First-principles data

Compound & Symmetry & System & Theory & Volume [A^3/atom] & measured \\
\hline
brannerite-type zinc metavanadate & No. 12 & - & SevenNet-0+D3(BJ) (machine-learned potential) & 11 & ZnV2O6 (C2): volume = 11.07 Å³/atom (diffraction) \\
Ag3PSe4 & No. 215 & - & DFT-LDA & 24 & - \\
Os & P63/mmc & - & SCAN & 14 & volume = 13.99 Å³/atom (diffraction) \\
La3GeS6 & No. 36 & - & r2SCAN+rVV10 & 26 & - \\
Y2NBi & No. 129 & biaxially strained by +1% in the (110) plane & r2SCAN+SOC & 24 & - \\
Sc4RuIr2Sn & R-3m & - & r²SCAN & 18 & - \\
RbNa2AsS4 & No. 121 & - & r2SCAN+rVV10 & 26 & - \\
zinc-blende MnN & F-43m & - & GGA-PBEsol & 9 & - \\
NaSrSmCl6 & P-31c & - & r2SCAN+rVV10 & 29 & - \\
Sr2Ca2SbBiO & I4mm & +2% uniaxial strain along [001] & MACE-MPA-0 (machine-learned potential) & 29 & - \\
Ta3Ag & Pm-3n & - & r2SCAN+rVV10 & 18 & - \\
dicopper selenide (Cu2Se) & No. 96 & - & r²SCAN & 16 & Cu2Se (F-43m): volume = 16.60 Å³/atom (diffraction) \\
beta-dimagnesium silicate & - & biaxially strained by +3.6% in the (001) plane & PET-OMAD-S (machine-learned potential) & 10 & unstrained Mg2SiO4 (Imma): volume = 9.61 Å³/atom (diffraction) \\
Ca4AuIn3 & P4/mmm & - & r²SCAN & 27 & - \\
Ga-1212 Sr2EuCu2GaO7 & - & - & r²SCAN & 13 & - \\
Zr4Ni & C2/m & - & r²SCAN & 20 & - \\
SmSI & R-3m & - & r2SCAN+rVV10 & 33 & volume = 32.46 Å³/atom (diffraction) \\
L12 Ni3Sn & No. 221 & +1.6% uniaxial strain parallel to [001] & SCAN+rVV10 & 12 & unstrained Ni3Sn (Pm-3m): volume = 13.03 Å³/atom (diffraction) \\
FeSi-type PtGa & - & - & r²SCAN & 15 & - \\
Ti3Fe4Si4 & No. 71 & - & r²SCAN & 13 & - \\
Sc4CS3 & No. 139 & - & r2SCAN+SOC & 17 & - \\
SrGa5 & No. 139 & - & r²SCAN & 21 & - \\
LiHSe & Cc & +1.6% uniaxial strain along [001] & GGA-PBEsol & 18 & - \\
SrAsS3 & No. 14 & - & r2SCAN+rVV10 & 25 & - \\
ordered PbSe1.5S0.5 & No. 42 & - & HSE & 26 & - \\
ordered Mg0.5Cd0.5Te & No. 8 & - & OFR2 & 34 & - \\
BaSnN2 & No. 122 & - & PET-OMAD-S (machine-learned potential) & 18 & - \\
Ti3NiS6 & No. 148 & biaxially strained by +0.8% in the (0001) plane & PET-MAD-S 1.6 (machine-learned potential) & 17 & unstrained Ti3NiS6 (R-3): volume = 16.95 Å³/atom (diffraction) \\
W3Nb & No. 63 & - & GGA-PBEsol & 16 & - \\
Mn4GaC2As & No. 187 & - & DFT-LDA & 10 & - \\
Nb3Bi & Pm-3n & - & r²SCAN & 19 & - \\
tetragonal CHN & - & - & vdW-DF-C09 & 12 & - \\